crystal	space group	system	measured	functional	remark	result
white tin (elemental tin)	-	-	-	PET-OMAD-S (machine-learned potential)	-	softest optical mode frequency at q = 0 (negative if unstable) 40.87 cm⁻¹
ordered Sc0.5Al0.5N	P-4m2, No. 115	(001) biaxial strain, ε = -1%	-	PBEsol	-	G_H 55.32 GPa; Young's modulus (Voigt–Reuss–Hill average) 150.1 GPa; elastic modulus C11 306.9 GPa; elastic modulus C12 63.89 GPa; elastic modulus C13 145.4 GPa
delafossite CuAlO2	R-3m	+0.75% uniaxial strain along [11-20]	unstrained CuAlO2 (R-3m): a = 2.861, c = 16.974 Å (powder X-ray diffraction); unstrained CuAlO2 (rhombohedral, R-3m): density = 5.104 g/cm³ (X-ray)	PBEsol	-	lattice parameter c 16.91 Å; theoretical density 5.099 g cm⁻³; mean nearest-neighbor separation 1.868 Å; shortest Al nearest-neighbour distance 1.905 Å; maximum distance from Al to its first-shell neighbors 1.914 Å; average Poisson strain -0.130 %
cesium hexafluorobromate(V)	R-3, No. 148	-	-	GW (G0W0@r2SCAN)	-	calculated energy band gap 7.4 eV
BiFeO3	P63/mmc	-	BiFeO3 (rhombohedral R3c): density = 8.33 g/cm³ (powder, X-ray density, XRD Rietveld)	r2SCAN+U	-	theoretical density 7.61 g cm⁻³
YGaN2	P-4m2, No. 115	-	-	PBEsol	-	a 3.459 Å; lattice parameter c 4.832 Å; theoretical density 5.360 g cm⁻³; mean nearest-neighbor separation 2.065 Å; shortest Ga nearest-neighbour distance 2.016 Å; maximum distance from Ga to its first-shell neighbors 2.016 Å
rocksalt calcium monosulfide	-	-	volume = 23.03 Å³/atom (diffraction)	LDA	-	volume 22 Å³ per atom
copper(II) hexafluorotitanate	P-1, No. 2	-	-	PBE	-	theoretical density 3.29 g cm⁻³; formation energy ΔE_cp relative to the most competing phases -5 meV atom⁻¹; cohesive energy of the solid 4.65 eV/atom
Sc(IO3)3	R-3	-	Sc(IO3)3 (P63): band gap = 4.52 eV (UV-vis-NIR optical absorption edge)	r2SCAN+rVV10	-	calculated smallest valence-to-conduction band separation at the same k-point 4.32 eV
ThP2	Pnma, No. 62	-	-	r2SCAN	-	theoretical density 7.39 g cm⁻³; cohesive energy of the solid 5.48 eV/atom; Fermi-level density of states 0.11 per eV per atom
BaPb2TeO6	R-3, No. 148	-	-	DD-r2SCANH with spin-orbit coupling	-	calculated energy band gap 4.8 eV
B2NAs	P-4m2, No. 115	uniaxially strained by +3% along [110]	-	PBEsol	-	softest optical mode frequency at q = 0 (negative if unstable) 295.4 cm⁻¹
Mg3Mn2ZnP4	P3m1	-	-	r2SCAN+rVV10	-	theoretical density 3.48 g cm⁻³; cohesive energy of the solid 3.46 eV/atom
pseudobrookite-type dialuminium titanium pentaoxide	-	-	-	r2SCAN with independent particles and HSE06's gap, where absorption reaches 1 per μm	by direct transitions alone, 0.35 eV above the indirect gap	E(α = 1 μm⁻¹) 5.10 eV
RbAc2CuTeSe3	R3m, No. 160	-	-	r2SCAN	-	calculated energy band gap 1.6 eV
SrGaSiH	P3m1, No. 156	-	-	r2SCAN	-	theoretical density 4.13 g cm⁻³; formation energy ΔE_cp relative to the most competing phases -18 meV atom⁻¹; cohesive energy of the solid 3.42 eV/atom
Mg(HF)2(BF4)2	P21/c, No. 14	-	-	r2SCAN+rVV10	-	calculated energy band gap 9.1 eV
SrSnN2	R-3m	-	-	G0W0 with spin-orbit coupling	-	calculated energy band gap 2.1 eV
Cs2ZrSeCl4	Immm, No. 71	-	-	r2SCAN	-	formation energy per atom -2.1 eV/atom
Li-doped CuI (10^15.1 cm⁻³) grown at 200 °C with an anion share of 1	-	-	-	HSE (33% exact exchange) defect energies in mass action	-	common logarithm of the number of holes per cubic centimeter 20.66; base-10 logarithm of the equilibrium solubility in cm⁻³ 20.28; supersaturation of the dopant -0.487 eV
KRhSb	P4/nmm, No. 129	-	-	r2SCAN	-	theoretical density 4.58 g cm⁻³; formation energy ΔE_cp relative to the most competing phases 28 meV atom⁻¹; cohesive energy of the solid 3.44 eV/atom; Fermi-level density of states 0.56 per eV per atom
Eu4PdPt3	Pm, No. 6	-	-	r2SCAN	-	total magnetic moment per atom 3.5 Bohr magnetons per atom
Sr2ErRuO6 double perovskite	-	-	ordered moment = 4.59 μB (for Er, at 4.2 K, by neutron diffraction)	r2SCAN	4f moments left out	maximum local moment m_max 1.60 Bohr magnetons; saturation magnetic polarisation J_s 0.00 T; magnetic energy difference ΔE = E_other − E_FM (lowest-energy other order) -39 meV per magnetic atom
CsCl-type LaCd	Pm-3m, No. 221	-	volume = 29.66 Å³/atom (diffraction)	revTPSS	-	volume 29 Å³ per atom
KNa3TeO5	C2/m, No. 12	-	-	r2SCAN+rVV10	-	total magnetic moment per atom 0.0 Bohr magnetons per atom
TiVC	R3m, No. 160	-	-	MACE-MPA-0 (machine-learned potential)	-	bulk modulus K 173 GPa
Cs4PdPb4	C2/c	-	-	HSE06	-	calculated energy band gap 0.9 eV
NaCa2Sb3O10	P4/mmm	-	-	MACE-MPA-0 (machine-learned potential)	-	softest optical mode frequency at q = 0 (negative if unstable) -103.3 cm⁻¹
Pb6Se2STe3	Cm	-	-	r2SCAN	doubtful	hole effective mass (harmonic mean over directions) 0.140 mₑ
wurtzite cadmium monosulfide	-	-	band gap = 2.42 eV (bulk)	LDA (VWN)	-	calculated energy band gap 0.9 eV
10^19 cm⁻³ Zn-doped Si–23 at.% Ge grown at a temperature of 700 °C	-	-	-	HSE (25% exact exchange in Si, 33% in Ge) defect energies with mass action	in holes, at the solubility limit	log₁₀ of the upper limit on doping in cm⁻³ 13.95
Rb2BiCuCl6	I4/m	-	-	HSEsol	-	total magnetic moment per atom 0.0 Bohr magnetons per atom